Compound & Space group & experiment & Method & Remark & Formation energy [eV per atom] \\
\hline
AlBPSb & Pm & - & MACE-MPA-0 (machine-learned potential) & - & 0.0 \\
Ba3FeWN5 & Pnma & - & DFT-r2SCAN & - & -0.8 \\
SrAg2GaGe & Imm2 & - & DFT-r2SCAN & - & -0.3 \\
NaY2AgSe4 & P2/m & - & DFT (LDA) & doubtful: it includes the strain energy of another functional's geometry & -1.4 \\
C20F18N4 & P-1 & - & rVV10 & - & -0.8 \\
Hf5ZrMnMg5 & Imm2 & - & DFT-PBEsol & - & 0.1 \\
WAl4 & Cm & - & PET-OMATPES (a learned potential that was trained on r²SCAN), at its own relaxed structure and not DFT's & - & -0.2 \\
Pt3In2Sb & Cmcm & - & DFT-r2SCAN & - & -0.6 \\
HfTiO4 & P-1 & HfTiO4 (orthorhombic alpha-PbO2 type, disordered, Pbcn): formation enthalpy -2034 kJ/mol, or -3.513 eV/atom (powder, 298 K, oxide-melt solution calorimetry with tabulated oxide enthalpies) & r²SCANh & - & -3.6 \\
MgNbCuNi & F-43m & - & SevenNet-l3i5 (machine-learned potential) & - & 0.0 \\
Hf2I3Br3 & P-62m & - & DFT-r2SCAN & - & -1.3 \\
La5Mg4Al & P4/mmm & - & DFT-r2SCAN & - & -0.2 \\